{"formula": "ThTl₂Cl₆", "sg": "P2₁/c", "xc": "HSE06", "calculated smallest direct band-gap energy Eg,dir [eV]": 5.27, "calculated fundamental gap including spin–orbit effects [eV]": 4.90, "calculated minimum direct band gap with spin-orbit coupling [eV]": 4.96}
{"formula": "Cd₂EuP₂", "sg": "P3̄m1", "experiment": "band gap = 1.23 eV (4 K, infrared transmission edge)", "xc": "HSE06", "calculated smallest direct band-gap energy Eg,dir [eV]": 0.94}
{"formula": "Pb₂VO₈Se₂Cl", "sg": "P2₁", "case": "structure from r2SCAN relaxation", "xc": "LC-ωPBE", "calculated smallest direct band-gap energy Eg,dir [eV]": 7.75}
{"formula": "Al₂GaN₃", "sg": "Cm", "experiment": "Al2GaN3 (alloy, P63mc): band gap = 4.87 eV (film, optical transmittance and reflectance)", "xc": "HSE06", "calculated smallest direct band-gap energy Eg,dir [eV]": 4.72, "calculated fundamental gap including spin–orbit effects [eV]": 4.72}